| crystal | space group | functional | result | experiment |
|---|---|---|---|---|
| monoclinic La8Co2Ru | C2/m | r2SCAN | plasma frequency 2.02 eV; rms Fermi velocity 2.46 ×10⁵ m/s; resistivity times mean free path 31.7 ×10⁻¹⁶ Ω m²; lowest plasma frequency 1.73 eV; highest plasma frequency 2.21 eV; resistivity times mean free path along best axis 27.6 ×10⁻¹⁶ Ω m² | - |
| ScZrAl4 | F-43m | r2SCAN | plasma frequency 2.77 eV; rms Fermi velocity 3.97 ×10⁵ m/s; resistivity times mean free path 25.6 ×10⁻¹⁶ Ω m² | - |
| tetragonal La2YAg | P4mm | r2SCAN | plasma frequency 2.96 eV; rms Fermi velocity 3.43 ×10⁵ m/s; resistivity times mean free path 20.7 ×10⁻¹⁶ Ω m²; lowest plasma frequency 1.01 eV; highest plasma frequency 3.55 eV; resistivity times mean free path along best axis 14.5 ×10⁻¹⁶ Ω m² | - |
| rhombohedral platinum (Pt) | R-3m | r2SCAN | plasma frequency 7.55 eV; rms Fermi velocity 4.51 ×10⁵ m/s; resistivity times mean free path 4.38 ×10⁻¹⁶ Ω m²; lowest plasma frequency 6.28 eV; highest plasma frequency 8.11 eV; resistivity times mean free path along best axis 3.77 ×10⁻¹⁶ Ω m² | Pt (Fm-3m): plasma energy 5.15 eV (Drude fit by eye to infrared optical constants) |
| tetragonal Hf2Pd3Au | P4mm | r2SCAN | plasma frequency 4.20 eV; rms Fermi velocity 6.44 ×10⁵ m/s; resistivity times mean free path 18.4 ×10⁻¹⁶ Ω m²; lowest plasma frequency 3.52 eV; highest plasma frequency 4.50 eV; resistivity times mean free path along best axis 15.7 ×10⁻¹⁶ Ω m² | - |
| orthorhombic Ca3Cu2In9 | Immm | r2SCAN | plasma frequency 4.26 eV; rms Fermi velocity 7.45 ×10⁵ m/s; resistivity times mean free path 21.0 ×10⁻¹⁶ Ω m²; lowest plasma frequency 3.66 eV; highest plasma frequency 4.78 eV; resistivity times mean free path along best axis 17.0 ×10⁻¹⁶ Ω m² | - |
| orthorhombic Ta4Ir5Al | Pmmm | r2SCAN | plasma frequency 5.84 eV; rms Fermi velocity 5.61 ×10⁵ m/s; resistivity times mean free path 8.92 ×10⁻¹⁶ Ω m²; lowest plasma frequency 3.25 eV; highest plasma frequency 7.18 eV; resistivity times mean free path along best axis 5.82 ×10⁻¹⁶ Ω m² | - |
| orthorhombic CoRu5Ir6 | Immm | r2SCAN | plasma frequency 4.88 eV; rms Fermi velocity 3.80 ×10⁵ m/s; resistivity times mean free path 8.63 ×10⁻¹⁶ Ω m²; lowest plasma frequency 4.50 eV; highest plasma frequency 5.20 eV; resistivity times mean free path along best axis 7.77 ×10⁻¹⁶ Ω m² | - |
| SrMg2Si2 | P21/m | r2SCAN | plasma frequency 2.26 eV; rms Fermi velocity 5.43 ×10⁵ m/s; resistivity times mean free path 62.3 ×10⁻¹⁶ Ω m²; lowest plasma frequency 0.63 eV; highest plasma frequency 3.68 eV; resistivity times mean free path along best axis 26.3 ×10⁻¹⁶ Ω m² | - |
| hexagonal Sr2ZnAs2 | P-6m2 | r2SCAN+rVV10 | plasma frequency 0.80 eV; rms Fermi velocity 2.43 ×10⁵ m/s; resistivity times mean free path 281 ×10⁻¹⁶ Ω m²; lowest plasma frequency 0.25 eV; highest plasma frequency 0.96 eV; resistivity times mean free path along best axis 215 ×10⁻¹⁶ Ω m² | - |
| orthorhombic Sc2TiPd3 | Cmmm | r2SCAN | plasma frequency 4.47 eV; rms Fermi velocity 4.38 ×10⁵ m/s; resistivity times mean free path 11.8 ×10⁻¹⁶ Ω m²; lowest plasma frequency 3.18 eV; highest plasma frequency 5.52 eV; resistivity times mean free path along best axis 8.77 ×10⁻¹⁶ Ω m² | - |
| Y3GaN2 | P63/mmc | r2SCAN | plasma frequency 3.68 eV; rms Fermi velocity 5.28 ×10⁵ m/s; resistivity times mean free path 19.9 ×10⁻¹⁶ Ω m²; lowest plasma frequency 1.14 eV; highest plasma frequency 4.44 eV; resistivity times mean free path along best axis 13.9 ×10⁻¹⁶ Ω m² | - |
| monoclinic Y4W2Ge3C3 | C2/c | r2SCAN | plasma frequency 2.14 eV; rms Fermi velocity 2.83 ×10⁵ m/s; resistivity times mean free path 34.3 ×10⁻¹⁶ Ω m²; lowest plasma frequency 1.91 eV; highest plasma frequency 2.27 eV; resistivity times mean free path along best axis 31.4 ×10⁻¹⁶ Ω m² | - |
| cubic ScTaRh6 | Fm-3m | r2SCAN | plasma frequency 6.05 eV; rms Fermi velocity 6.03 ×10⁵ m/s; resistivity times mean free path 8.60 ×10⁻¹⁶ Ω m² | - |
| SrCaZnIn | F-43m | r2SCAN | plasma frequency 5.02 eV; rms Fermi velocity 7.28 ×10⁵ m/s; resistivity times mean free path 14.8 ×10⁻¹⁶ Ω m² | - |
| CaBiOsO6 | P-31c | r2SCAN | plasma frequency 1.34 eV; rms Fermi velocity 1.56 ×10⁵ m/s; resistivity times mean free path 47.5 ×10⁻¹⁶ Ω m²; lowest plasma frequency 0.73 eV; highest plasma frequency 1.56 eV; resistivity times mean free path along best axis 36.9 ×10⁻¹⁶ Ω m² | - |
| cubic CaLaNi4 | F-43m | r2SCAN | plasma frequency 3.23 eV; rms Fermi velocity 2.39 ×10⁵ m/s; resistivity times mean free path 12.6 ×10⁻¹⁶ Ω m² | - |
| hexagonal Y3Fe7B2 | P63/mmc | r2SCAN | plasma frequency 2.07 eV; rms Fermi velocity 2.29 ×10⁵ m/s; resistivity times mean free path 29.9 ×10⁻¹⁶ Ω m²; lowest plasma frequency 2.02 eV; highest plasma frequency 2.17 eV; resistivity times mean free path along best axis 29.4 ×10⁻¹⁶ Ω m² | - |
| tetragonal Sr2Cu4AuAs3 | P-4m2 | r2SCAN | plasma frequency 3.57 eV; rms Fermi velocity 6.23 ×10⁵ m/s; resistivity times mean free path 27.5 ×10⁻¹⁶ Ω m²; lowest plasma frequency 1.62 eV; highest plasma frequency 4.21 eV; resistivity times mean free path along best axis 20.6 ×10⁻¹⁶ Ω m² | - |
| NiRhSn2 | P-3m1 | r2SCAN | plasma frequency 6.75 eV; rms Fermi velocity 8.58 ×10⁵ m/s; resistivity times mean free path 9.40 ×10⁻¹⁶ Ω m²; lowest plasma frequency 4.72 eV; highest plasma frequency 7.57 eV; resistivity times mean free path along best axis 7.55 ×10⁻¹⁶ Ω m² | - |
| Zr3CuO | Cmcm | r2SCAN | plasma frequency 3.02 eV; rms Fermi velocity 2.79 ×10⁵ m/s; resistivity times mean free path 17.1 ×10⁻¹⁶ Ω m²; lowest plasma frequency 2.09 eV; highest plasma frequency 4.16 eV; resistivity times mean free path along best axis 9.73 ×10⁻¹⁶ Ω m² | - |
| hexagonal Mg2Ag3Ge | P63/mmc | r2SCAN | plasma frequency 4.96 eV; rms Fermi velocity 8.77 ×10⁵ m/s; resistivity times mean free path 18.1 ×10⁻¹⁶ Ω m²; lowest plasma frequency 4.16 eV; highest plasma frequency 6.28 eV; resistivity times mean free path along best axis 11.6 ×10⁻¹⁶ Ω m² | - |
| orthorhombic Sr3Au4Ge4 | Immm | r2SCAN | plasma frequency 3.91 eV; rms Fermi velocity 5.64 ×10⁵ m/s; resistivity times mean free path 19.1 ×10⁻¹⁶ Ω m²; lowest plasma frequency 3.27 eV; highest plasma frequency 4.44 eV; resistivity times mean free path along best axis 15.9 ×10⁻¹⁶ Ω m² | - |
| trigonal Sr2MgZn6 | P-3m1 | r2SCAN | plasma frequency 5.03 eV; rms Fermi velocity 6.52 ×10⁵ m/s; resistivity times mean free path 13.9 ×10⁻¹⁶ Ω m²; lowest plasma frequency 4.44 eV; highest plasma frequency 5.30 eV; resistivity times mean free path along best axis 13.0 ×10⁻¹⁶ Ω m² | - |